Computed values

[HISS] Ag₃PS₄ in Pmn2₁, biaxial ε∥ = +1%, (100) plane: calculated E_gap = 2.74 eV [expt.: unstrained Ag3PS4 (Pmn21): band gap = 2.43 eV (powder, diffuse reflectance)]
[r2SCAN] K₃AgS₂O₈ in P3̄m1: K 3p electron count per atom (filled states) = 6.0, mean energy of the filled potassium 3p states measured from the valence band edge = -11.67 eV, Ag 4d electron count per atom (filled states) = 9.9, mean energy of the filled silver 4d states measured from the valence band edge = -0.97 eV, S 3p electron count per atom (filled states) = 1.2, mean energy of the filled sulfur 3p states measured from the valence band edge = -6.32 eV
[HSE06] C₅H₇N₅O₂S in P2₁/c: calculated E_gap = 4.13 eV
[r2SCAN+U] MnO₂ in P4₂/m: Mn 3d electron count per atom (filled states) = 4.8, mean energy of the filled manganese 3d states measured from the valence band edge = -3.94 eV, O 2p electron count per atom (filled states) = 4.9, mean energy of the filled oxygen 2p states measured from the valence band edge = -2.96 eV